Calculated properties

| formula | symmetry | theory | result | expt. |
|---|---|---|---|---|
| Sr₂BiRuO₆ | No. 14 | r²SCAN | largest spin moment within a sphere 1.61 μB; mean spin splitting in the top 1 eV of filled states 0.026 eV; mean spin splitting in the bottom 1 eV of empty states 0.026 eV; best other order less best altermagnet -0.9 meV per magnetic atom | - |
| Mn₂VSe₃ | No. 11 | r2SCAN+rVV10 | largest spin moment within a sphere 3.97 μB | - |
| NiCoFeF6 | P42nm | r2SCAN+U | largest spin moment within a sphere 3.47 μB; mean spin splitting in the top 1 eV of filled states 0.010 eV; mean spin splitting in the bottom 1 eV of empty states 0.024 eV; best other order less best altermagnet 3.4 meV per magnetic atom | - |
| RbFeF4 | Pbcm | r2SCAN+U | largest spin moment within a sphere 4.01 μB; best other order less best altermagnet -0.2 meV per magnetic atom | - |
| CeIrAl | Pnma | r²SCAN | largest spin moment within a sphere 0.56 μB | - |
| FeCoPt₆ | No. 123 | r²SCAN | largest spin moment within a sphere 3.57 μB | - |
| Nb₂Fe₃Ru | No. 166 | r²SCAN | largest spin moment within a sphere 2.66 μB | - |
| Zr2NbMn9 | R-3m | r²SCAN | largest spin moment within a sphere 3.33 μB | - |
| V₄SiAs₂ | No. 140 | r²SCAN | largest spin moment within a sphere 1.10 μB; mean spin splitting in the top 1 eV of filled states 0.017 eV; mean spin splitting in the bottom 1 eV of empty states 0.027 eV; largest spin polarisation of a current 0.0 %; best other order less best altermagnet 29 meV per magnetic atom | - |
| MnFeIrSi | No. 216 | r²SCAN | largest spin moment within a sphere 3.34 μB | - |
| BaYCo₄O₇ | No. 36 | r2SCAN+U | largest spin moment within a sphere 2.77 μB; best other order less best altermagnet -11 meV per magnetic atom | BaYCo4O7 (orthorhombic Pbn2_1, Pna21): ordered moment = 2.19 μB (for Co, 2 K, Co in kagome layers, neutron diffraction) |
| CeTe2 | P4/nmm | r2SCAN+rVV10 | largest spin moment within a sphere 1.03 μB | ordered moment = 0.98 μB (for Ce, neutron powder diffraction) |
| Y4CoPd3 | Pmm2 | r²SCAN | largest spin moment within a sphere 1.37 μB | - |
| BaCoPaO5 | C2/c | r2SCAN+U | largest spin moment within a sphere 2.86 μB | - |
| Pd2TiAl | P4/mmm | r²SCAN | largest spin moment within a sphere 0.76 μB | - |
| LaCo₄Zn₈ | No. 139 | r²SCAN | largest spin moment within a sphere 1.63 μB; mean spin splitting in the top 1 eV of filled states 0.098 eV; mean spin splitting in the bottom 1 eV of empty states 0.13 eV; largest spin polarisation of a current 6 %; best other order less best altermagnet 1.9 meV per magnetic atom | - |